Calculations on TiTaC₂ in P4/mmm, no. 123 with DFT-PBEsol yield a Debye temperature from elastic constants of 719.1 K.
Calculations on CdSbS₂Br in C2/m, no. 12 with DFT-r2SCAN yield an atomic volume of 25 Å^3/atom. When CdSbS2Br (C2/m) is measured, the volume is 24.56 Å³/atom (293 K, diffraction).
With a learned potential, quasi-harmonic to first order, on a structure that the potential relaxed and DFT didn't, we obtain for neodymium borate in Pnma, no. 62 an αL (directional avg., 300 K, ML potential) of 11.4 ×10⁻⁶ K⁻¹, a Grüneisen γ (300 K, ML potential) of 1.70, a thermal pressure coefficient at 300 K from a machine-learning potential of 4.04 MPa/K, an a-axis CTE at 300 K (MLIP) of 18.2 ×10⁻⁶ K⁻¹, a linear thermal expansion coefficient along the b axis at 300 K from a machine-learned potential of 9.1 ×10⁻⁶ K⁻¹ and an axial thermal expansivity (1/c)(dc/dT) at 300 K from an ML potential of 6.9 ×10⁻⁶ K⁻¹.
Calculations on SrHBr in P4/nmm with DFT-PBEsol yield a computed band gap Eg of 3.4 eV.
Calculations on Rb2CdO2 in Pbcn with DFT-r2SCAN yield a clamped-ion permittivity ε∞ computed with the r2SCAN functional of 3.43.
Calculations on CuCr₂Se₄ in Fd-3m, no. 227 with PET-OMat-S (machine-learned potential) yield an atomic volume of 20 Å^3/atom. When CuCr2Se4 (Fd-3m) is measured, the volume is 19.72 Å³/atom (293 K, diffraction).
Calculations on bcc molybdenum (under biaxial strain of -1.6% in the (001) plane) with DFT-r2SCAN yield a ρλ perpendicular to the c-axis of 6.024 10⁻¹⁶ Ω m², a ρλ figure of merit for c-axis transport of 6.044 10⁻¹⁶ Ω m², an E_strain of 14.31 meV/atom and an average of the two in-plane principal stresses (tension taken as positive) of -9.334 GPa.
With at 0 K, r2SCAN, we obtain for SrSnGeSe3S in Ama2 a largest linear electro-optic coefficient at constant strain of 27.59 pm/V, a maximum clamped electro-optic figure of merit n³r of 517.1 pm/V and a largest clamped electro-optic figure of merit n³r/ε with ε along the field of 26.87 pm/V.
With r2SCAN+D4, we obtain for AuSeF₇ in P1, no. 1 a theoretical density of 4.90 g cm⁻³ and an energy above the lowest-energy combination of other phases of 50 meV/atom.
Calculations on NaNCO in R3m, no. 160 with LAK yield a computed band gap Eg of 4.8 eV.
Calculations on RuIr in P4/mmm, no. 123 with DFT-PBEsol yield a theoretical density of 17.79 g cm⁻³, a mean nearest-neighbour (NN) spacing of 2.683 angstrom, an average bond length from Ir to its 12 closest atoms of 2.685 angstrom and an average bond length from Ru to its 12 closest atoms of 2.685 angstrom.
Calculations on tetragonal lanthanum carbide in I4/mmm, no. 139 (under 12 GPa pressure) with PET-OMat-S (machine-learned potential) yield a softest optical mode frequency at q = 0 (negative if unstable) of 319.5 cm⁻¹.